Calculated properties

| Compound | Space group | System | Method | Remark | Result | observed |
|---|---|---|---|---|---|---|
| CaCu4Ag8 | I4/mmm | - | r2SCAN meta-GGA | - | ε2 at 3 eV excluding the intraband (Drude) term 5.7; ε2 at 5 eV excluding the intraband (Drude) term 3.6 | - |
| GaRuSbO6 | P42nm | - | r2SCAN meta-GGA | - | ab-plane hole mass 7.6 m_0; hole eff. mass (c direction) 0.94 m_0 | - |
| CsH2I | Pmmn | - | DFT-LDA | - | volume per atom 27.0 Å³/atom | - |
| film of Cr2AlC(10-10) on Zn2SnO4(100) [spinel (110)] | - | - | r2SCAN+rVV10 | this method failed a lab check: work of separation | work of interfacial separation 1.75 J/m^2 | - |
| HfPb/ZrO2 | - | - | r2SCAN meta-GGA | a learned potential made the glass; this method failed a lab check: effective work function on HfO₂ | eWF 3.639 eV | - |
| Tl3Cu2HgF9 | C2 | - | r2SCAN+U | - | maximum integrated spin magnetization within an atomic sphere 0.79 μB; stabilization energy of the best altermagnetic state over the best competing magnetic state -5.6 meV per magnetic atom | - |
| BaZnGa | P4/nmm | - | HSE06 hybrid DFT | - | calculated band-gap energy 0.00 eV | - |
| La3SnSb2 | Immm | - | r2SCAN+rVV10 | - | 5d-projected local density of states at the Fermi level per eV per lanthanum atom 0.40; 4f-projected local density of states at the Fermi level per eV per lanthanum atom 0.085; 5s-projected local density of states at the Fermi level per eV per tin atom 0.006; 5p-projected local density of states at the Fermi level per eV per tin atom 1.32; 5s-projected local density of states at the Fermi level per eV per antimony atom 0.004; 5p-projected local density of states at the Fermi level per eV per antimony atom 0.26 | - |
| Pb3Sn2Se4Te | R3m | - | mBEEF | - | reciprocal of the direction-averaged inverse hole effective mass 0.115 m_0 | - |
| ZnAlBO4 | I-4 | (001) biaxial strain, ε = +0.8% | r2SCAN meta-GGA | - | wavenumber of the lowest-lying optical phonon at the Brillouin zone centre (negative if imaginary) 181.5 cm^-1; one-third of the trace of the high-frequency dielectric tensor 2.977; polarization-averaged long-wavelength refractive index 1.725; Δn (ne − no) -0.010 | - |
| CaTh4(AsO4)6 | I-4m2 | - | r2SCAN meta-GGA | - | volume per atom 14.4 Å³/atom | - |
| KTh2V3O12 | C2/c | - | r2SCAN meta-GGA | - | zz component of the K electric-field-gradient tensor in its principal axis system -2.00 ×10²¹ V/m²; electric field gradient asymmetry η at the potassium nucleus 0.46; unsigned quadrupole coupling constant (QCC) of K 2.91 MHz; highest K NQR frequency 1.51 MHz; zz component of the Th electric-field-gradient tensor in its principal axis system 38.5 ×10²¹ V/m²; electric field gradient asymmetry η at the thorium nucleus 0.51 | - |
| ErMn2Si2 | I4/mmm | - | r2SCAN meta-GGA | 4f moments left out | volume scaling exponent of the magnetic moment 1.01; B 132 GPa | - |
| Ti9O2N4 | P-3c1 | (10-10) surface, ending in Ti3N2 over Ti3N2 and, on the other side, ending in Ti3O2 over Ti3N2 | r2SCAN meta-GGA | - | mean surface energy γ 2.40 J/m^2; average isotropic surface stress (positive = tensile) -0.3 N/m | - |
| NiIr2F9 | P321 | - | r2SCAN meta-GGA | - | volume magnetization μ0M 0.23 T; spin polarization at EF -100 % | - |
| BaAu6Ge2 | P4/mmm | - | r2SCAN meta-GGA | - | average Bader volume per Ba atom 25.0 Å^3; average Bader volume per Au atom 20.5 Å^3; average Bader volume per Ge atom 18.7 Å^3 | - |
| Ba2CaWO6 | C2/m | - | r2SCAN meta-GGA | - | static dielectric constant ε0 26.1 | - |
| In2Te | Fmmm | - | HSE06 hybrid DFT | - | calculated band-gap energy 0.00 eV | - |
| ordered Hf0.5Zr0.5O2 | P2_1/c | - | r2SCAN meta-GGA | - | κ_lat along the a axis at room temperature from the phonon Boltzmann equation in r2SCAN 13.92 W/mK; κL along b at room temperature (r2SCAN, phonon BTE) 12.85 W/mK; lattice thermal conductivity along [001] at room temperature obtained by solving the BTE with r2SCAN force constants 15.22 W/mK; cutoff MFP giving half of the total lattice thermal conductivity at room temperature by the BTE with the r2SCAN meta-GGA 32.3 nm; isotropic average of the lattice thermal conductivity tensor at room temperature without isotopic disorder (phonon Boltzmann equation, r2SCAN meta-GGA) 14.55 W/mK; four-phonon (4ph) share of scattering among the phonons responsible for heat transport at room temperature from the Peierls–Boltzmann equation in r2SCAN 5.7 % | - |
| EuAu3(CN)6·3H2O | P6_3/mcm | - | r2SCAN+rVV10 | - | density of states at the Fermi energy including spin-orbit interaction 0.28 per eV per atom | - |
| C7H5Br2NO2 | P-1 | - | r2SCAN+D3(BJ) | - | a 4.284 Å; cell parameter along the b axis 8.678 Å; c 11.73 Å; ρ 2.393 g cm⁻³; average nearest-neighbour interatomic distance 1.238 Å; shortest center-to-vertex distance in the Br coordination polyhedron 1.892 Å | a = 4.259, b = 8.674, c = 12.083 Å (single crystal, 293 K, single-crystal X-ray diffraction, on the paper's own axes) |
| CaPdSn2 | Cmcm | - | r2SCAN meta-GGA | - | volume per atom 23.2 Å³/atom | - |
| ordered In0.2Ga0.2Al0.6N | R3m | - | PET-MAD-S 1.6 (machine-learned potential) | - | wavenumber of the lowest-lying optical phonon at the Brillouin zone centre (negative if imaginary) 75.79 cm^-1; lattice thermal conductivity at room temperature, averaged over x, y and z 80.31 W/mK; lattice thermal conductivity perpendicular to the c axis at room temperature 106.2 W/mK; c-axis κ_lat at room temperature 28.60 W/mK; isotopically pure lattice thermal conductivity κ_pure at room temperature, averaged over x, y and z 84.18 W/mK | - |
| TlOs(PO4)2 | P-3 | 189Os Mössbauer spectrum | r2SCAN meta-GGA | - | Os Mössbauer isomer shift with respect to the ¹⁸⁹Ir source 0.26 mm/s | - |
| ordered Hf3Te0.5Se1.5 | Amm2 | - | r2SCAN+rVV10 | - | E_f -0.98 eV per atom | - |
| Mn3GaB | Pm-3m | - | r2SCAN meta-GGA | - | G 81 GPa; E-modulus 192 GPa | - |
| PtSiS | Pca2_1 | 600 K | r2SCAN meta-GGA | - | frequency ω at which the normalized cumulative κL of 100 nm grains reaches 50% 85 cm^-1; frequency ω at which the normalized cumulative κL of 100 nm grains reaches 90% 140 cm^-1 | - |
| Na2SiO3 | Cmc2_1 | - | HSE06 hybrid DFT | - | E_f -2.43 eV per atom | formation enthalpy = -360 kcal/mol, or -2.6 eV/atom (298 K) |
| CdCuMg2O4 | Pmm2 | - | PBEsol+SOC | - | calculated band-gap energy 0.00 eV | - |
| Hf4ZnSn | P4/mmm | (1,1) superlattice | WC | doubtful: it includes the strain energy of another functional's geometry | E_f -0.21 eV per atom | - |
| FeZr(PO4)3 | Pna2_1 | - | r2SCAN+U | - | electron effective mass m* 47.00 m_0 | - |
| KSrPuBr6 | P-31c | - | r2SCAN+rVV10 | - | net spin moment 0.56 Bohr magnetons per atom | - |